Computed values

[r²SCAN] Al₆YLa (space group P-6m2): formation energy = -0.5 eV/atom
[r²SCAN] Nb₆NaSe₈ (space group I-42m): formation energy = -0.6 eV/atom
[r2SCAN+U] Ba2Co2F11 (space group P32): formation energy = -2.8 eV/atom
[r²SCAN] HfMoTi2N4 (space group Pmm2): formation energy = -1.5 eV/atom
[r2SCAN+U] MnGeO₄ (space group Cmmm): formation energy = -1.9 eV/atom
[PET-OMat-S (machine-learned potential)] In₄CoRu₃La₂ (space group P-4m2): formation energy = 0.0 eV/atom
[HSE] TiHf₅S₆ (space group P-62m): formation energy = -1.7 eV/atom
[r²SCAN] Cu₅Co₃Ca (space group P3m1): formation energy = 0.0 eV/atom
[r2SCAN+rVV10] ZrAu₂Rb₂Se₄ (space group C222): formation energy = -1.0 eV/atom
[PET-OMAD-S+D3(BJ) (machine-learned potential)] ZnCd2S3 (space group Cmc21): formation energy = -0.7 eV/atom
[r²SCAN] CdCuNaS₂ (space group P3m1): formation energy = -0.8 eV/atom
[r²SCAN] CuTh₂CaAs₃Te (space group C2): formation energy = -1.2 eV/atom
[rSCAN] Cu₄IrMo (space group F-43m) (remark: doubtful: it includes the strain energy of another functional's geometry): formation energy = 0.1 eV/atom
[r²SCAN] Sn₃In₂Mg₃ (space group C2): formation energy = 0.0 eV/atom
[r2SCAN+rVV10] CsPaPt2Sb2 (space group P-3m1): formation energy = -0.8 eV/atom
[PET-OMat-S (machine-learned potential)] ZnNiY₂ (space group Fm-3m): formation energy = -0.4 eV/atom
[MACE-MPA-0 (machine-learned potential)] Sc₃AsOS₂ (space group C2/m): formation energy = -2.0 eV/atom
[r²SCAN] LaRuIrSi2 (space group I-4m2): formation energy = -1.1 eV/atom
[rev-vdW-DF2] CuSbF₆ (space group P3m1): formation energy = -2.0 eV/atom
[r²SCAN] Hg₄Se₃Te (space group Pmm2): formation energy = -0.2 eV/atom
[r²SCAN] CeDyN2 (space group R-3m): formation energy = -1.8 eV/atom
[HSE] In₂Ni₂LaB (space group P4/mmm): formation energy = -0.3 eV/atom
[r²SCAN] Nb3C2As (space group P63/mmc): formation energy = -0.7 eV/atom
[r²SCAN] RuSnSr₃O₇ (space group I4mm): formation energy = -2.4 eV/atom
[r²SCAN] GaCuY₄ (space group C2/c): formation energy = -0.3 eV/atom
[HSE] ScInGaCrO6 (space group R3): formation energy = -2.4 eV/atom
[r²SCAN] GaMnCa₂O₅ (space group Pnma): formation energy = -2.7 eV/atom
[SG4] Ga₂AlW₆C₃ (space group Cm): formation energy = 0.0 eV/atom
[r²SCAN] cubic K₂SiF₆ (space group Fm-3m): formation energy = -3.4 eV/atom; vs observed: formation enthalpy = -2956 kJ/mol (298.15 K, National Bureau of Standards evaluated thermochemical data)
[r²SCAN] MnCr₆V₅ (space group Cmmm): formation energy = 0.0 eV/atom
[r2SCAN+rVV10] SrTeO₃·H₂O (space group P2₁/c): formation energy = -1.8 eV/atom
[r²SCAN] BiGaSnTe (space group R3m) (remark: doubtful: it includes the strain energy of another functional's geometry): formation energy = -0.1 eV/atom